Within DFT (r2SCAN), trigonal VWCN (space group P3m1) is found to have a lowest Γ-point phonon frequency excluding acoustic modes (imaginary reported as negative) of 244.1 cm^-1.
Within RPBE+D3+SOC, B1 MgSe (-1.5% axial strain in the [110] direction) (remark: doubtful) is found to have a me* of 0.29 m_e.
rhombohedral LuSF (space group R-3m) was studied in DFT (r2SCAN), where its theoretical density equals 6.82 g/cm³, its decomposition energy ΔEd (compound minus competing phases) equals 15 meV atom⁻¹ and its cohesive energy of the solid equals 5.95 eV per atom. As measured, LuSF (hexagonal β, P63/mmc) has a density of 6.73 g/cm³ (X-ray density).
rhombohedral Ti2Cu4Zn (space group R-3m) was studied in DFT (r2SCAN), where its theoretical density equals 7.45 g/cm³, its decomposition energy ΔEd (compound minus competing phases) equals 52 meV atom⁻¹, its cohesive energy of the solid equals 3.89 eV per atom and its DOS at EF equals 0.55 per eV per atom.
orthorhombic MoWC (space group Pmn21) was studied in PET-OMAD-S (machine-learned potential) (remark: without LO-TO splitting), where its highest Γ-point phonon frequency equals 684 cm^-1.
Within DFT (r2SCAN), Li2Pb2O5 (space group C2/m) is found to have a theoretical density of 7.46 g/cm³, a decomposition energy ΔEd (compound minus competing phases) of 81 meV atom⁻¹ and a cohesive energy of the solid of 3.85 eV per atom.
Within hybrid DFT (HSE06), cubic BeAl2O4 (space group Fd-3m) is found to have an enthalpy of formation of -3.04 eV per atom. Experimentally, BeAl2O4 (Pnma) has a formation enthalpy of -2301 kJ/mol (298 K, Kubaschewski's thermochemical tables).
trigonal BiSCl (space group P3m1) was studied in r²SCAN+D4, where its enthalpy of formation equals -0.77 eV per atom. As measured, BiSCl (Pnma) has a formation enthalpy of -208 kJ/mol (at 298 K, from decomposition pressures).
NiB4O7 (space group Cmcm) was studied in DFT (r2SCAN) (remark: the magnetic order is undecided), where its largest site-resolved magnetic moment equals 1.66 Bohr magnetons, its volume magnetization μ0M equals 0.00 T and its energy of the lowest non-ferromagnetic order relative to the ferromagnetic state equals 0.0 meV per magnetic atom.
orthorhombic Ti2N2S (space group Cmc21) was studied in DFT (r2SCAN) (remark: doubtful: it includes the strain energy of another functional's geometry), where its enthalpy of formation equals -1.46 eV per atom.
Within DFT-LDA, GeBi2Sb2Se7 (space group P3m1) (+4.5% shear strain between [1-100] and [0001]) (remark: doubtful: the gap is so narrow that the bands may be crossed or inverted) is found to have a computed minimum vertical band gap of 0.028 eV.
Li2O (space group Fm-3m) (+2.4% biaxial strain in the (111) plane) was studied in PBE+D3, where its atomic volume equals 8.1 Å3/atom. Measurements on unstrained Li2O (Fm-3m) find a volume of 8.23 Å³/atom (diffraction).
double perovskite Sr2ScMoO6 was studied in DFT (r2SCAN), where its largest site-resolved magnetic moment equals 0.52 Bohr magnetons, its volume magnetization μ0M equals 0.09 T, its spin polarization ratio at the Fermi energy (absolute value) equals 100 % and its energy of the lowest non-ferromagnetic order relative to the ferromagnetic state equals 18 meV per magnetic atom.
Within LDA+U, tetragonal Ti3VO8 (space group P-4m2) is found to have a largest on-site spin moment of 1.098 Bohr magnetons.
Rb4Fe3Cl12 (space group R-3m) was studied in r²SCAN+U+rVV10, where its theoretical density equals 3.16 g/cm³ and its decomposition energy ΔEd (compound minus competing phases) equals 0 meV atom⁻¹.
A (100) film of AgIn (about 7 Å thick (on the ordered crystal's own axes), with Al for the outermost In) was studied in DFT-LDA, where its DOS within ~0.2 eV of EF equals 0.356 states/eV per atom.
cubic Ba2ZnH6 (space group Fm-3m) (gap: own, wavelength: 589, thickness: 500) was studied in an independent-particle absorption spectrum (r²SCAN, shifted to LDA's gap), where its computed absorption onset offset E_onset − Eg equals 0.26 eV, its spread in the absorption edge across light polarizations equals 0.00 eV, its absorption coefficient at 589 nm equals 4.10 per μm and its maximum theoretical power conversion efficiency (PCE) of a solar absorber layer 500 nm thick equals 23.2 %.
Within LDA (VWN), alpha-WC is found to have a DOS within ~0.2 eV of EF of 0.150 states/eV per atom, an unscreened plasma energy averaged over polarisation directions of 3.383 eV, a Drude ħω_p (ab-plane component) of 3.431 eV, an intraband plasma energy for polarisation parallel to the c axis of 3.285 eV, an orientation-averaged ρλ product of 24.01 10⁻¹⁶ Ω m² and a basal-plane ρλ of 22.73 10⁻¹⁶ Ω m².
orthorhombic KAg2Cl3 (space group Immm) was studied in AMSET in r²SCAN with spin-orbit coupling, where its Seebeck coefficient calculated with AMSET at room temperature and a hole concentration of 10¹⁹ cm⁻³ equals 489 μV K⁻¹.
Li2CoCrS4 (space group C2/m) was studied in DFT (r2SCAN), where its largest site-resolved magnetic moment equals 2.64 Bohr magnetons, its volume magnetization μ0M equals 0.00 T and its energy of the lowest non-ferromagnetic order relative to the ferromagnetic state equals -16 meV per magnetic atom.
tetragonal LiBa2ScO4 (space group P4/mmm) was studied in DFT (r2SCAN), where its magnetic moment per atom equals 0.00 μB/atom.
hexagonal K4Po3 (space group P63mc) was studied in r²SCAN+rVV10 (remark: without LO-TO splitting), where its highest Γ-point phonon frequency equals 128 cm^-1.
tetragonal CaY2O3Te (space group P42/mnm) was studied in DFT (r2SCAN), where its VB1–VB2 splitting at the VBM equals 0.00 eV, its smallest vertical gap to the next band up among states near the conduction band edge equals 0.00 eV, its minimum energy spacing between the highest and second-highest valence bands near the band edge equals 0.00 eV, its magnitude of the exchange splitting of the conduction band edge equals 0.00 eV and its splitting between the spin-up and spin-down valence band maxima equals 0.00 eV.
Within DFT (r2SCAN), cubic Sc2Ir6B (space group Fm-3m) is found to have a theoretical density of 16.20 g/cm³, a cohesive energy of the solid of 7.16 eV per atom and a DOS at EF of 0.39 per eV per atom.
rhombohedral GaAlO3 (space group R-3) was studied in the Bethe-Salpeter equation (on r²SCAN's bands), where its S1 exciton binding energy (BSE) equals 0.378 eV, its first bright exciton energy above S1 equals 0.000 meV, its total oscillator strength f_tot of the first bright exciton equals 1.02 per nm³, its first bright exciton's oscillator strength in its most strongly absorbed polarisation equals 3.1 per nm³ and its singlet–triplet exchange splitting of the lowest exciton equals 58.4 meV.
Within Stillinger-Weber (force field), zinc-blende CdS is found to have an atomic volume of 24.8 Å3/atom. As measured, it has a volume of 24.81 Å³/atom (diffraction).
Within DFT (r2SCAN), tetragonal BaIn4 (space group I4/mmm) is found to have a lowest principal value of ρe-ph at room temperature from the r2SCAN functional of 22.21 μΩ·cm, a maximum-to-minimum directional resistivity ratio from the r²SCAN functional of 2.84, a resistivity due to phonon scattering at 77 K, calculated with Ziman's formula of 6.44 μΩ·cm, a temperature coefficient of the phonon-limited resistivity at room temperature in r2SCAN of 0.34 % per K, a Drude momentum relaxation time at room temperature calculated with r²SCAN of 11.4 fs and an intraband plasma energy at the r2SCAN level of 3.89 eV.
Within DFT (r2SCAN), cubic TaC (-0.8% (001) biaxial strain) is found to have a DOS within ~0.2 eV of EF of 0.300 states/eV per atom, a mean Fermi speed of 10.07 10⁵ m/s, an unscreened plasma energy averaged over polarisation directions of 8.532 eV, a Drude ħω_p (ab-plane component) of 8.566 eV, an intraband plasma energy for polarisation parallel to the c axis of 8.464 eV and an orientation-averaged ρλ product of 6.911 10⁻¹⁶ Ω m². Experimentally, unstrained TaC (Fm-3m) has a plasma energy of 7.9 eV (fit to optical phase data).
orthorhombic Co6AsP2 (space group Amm2) was studied in DFT (r2SCAN), where its theoretical density equals 8.10 g/cm³, its decomposition energy ΔEd (compound minus competing phases) equals 121 meV atom⁻¹, its cohesive energy of the solid equals 4.45 eV per atom and its DOS at EF equals 0.53 per eV per atom.
CuAu-ordered InGaP2 (space group P-4m2) (+2% (001) biaxial strain) was studied in AM05, where its hole effective mass mh* harmonically averaged over directions equals 0.169 m_e, its E_strain equals 5.859 meV atom⁻¹ and its average in-plane stress (tensile positive) equals 2.068 GPa.
Within PET-MAD-S 1.6 (machine-learned potential), zinc-blende ZnS (space group F-43m) (+1% axial strain in the [111] direction) is found to have an E_strain of 0.693 meV atom⁻¹ and a uniaxial stress σ (positive in tension) of 1.155 GPa.
hexagonal KLa2PaO6 (space group P63/mmc) was studied in DFT (r2SCAN), where its computed E_gap equals 3.54 eV.